DFT results

With hybrid DFT (HSE06), we obtain for MnFe2Pt3 in No. 123 (remark: not the ground state) a volume per atom of 14.8 Å3/atom.
Calculations on LiC2HO4·H2O in No. 1 with DFT (r2SCAN) yield a volume per atom of 9.1 Å3/atom.
Calculations on NiGaSn in No. 216 with N12 yield a volume per atom of 17.0 Å3/atom.
Measurements on ZnS (4-layer polytype, P63mc) at ambient pressure find a volume of 19.81 Å³/atom (diffraction). With SevenNet-0 (machine-learned potential), we obtain for ZnS in No. 186 (at 5 GPa) a volume per atom of 19.0 Å3/atom.
With r²SCAN+rVV10, we obtain for Zr3MoN5 in P21/m a volume per atom of 12.5 Å3/atom.
With DFT (r2SCAN), we obtain for Ti2Ge2N in No. 194 a volume per atom of 13.9 Å3/atom.
Calculations on CuLu3Sb2Te2 in No. 115 with DFT-PBEsol yield a volume per atom of 34.6 Å3/atom.
Calculations on kagome Fe3Sn2 with vdW-DF3-opt2 yield a volume per atom of 15.8 Å3/atom.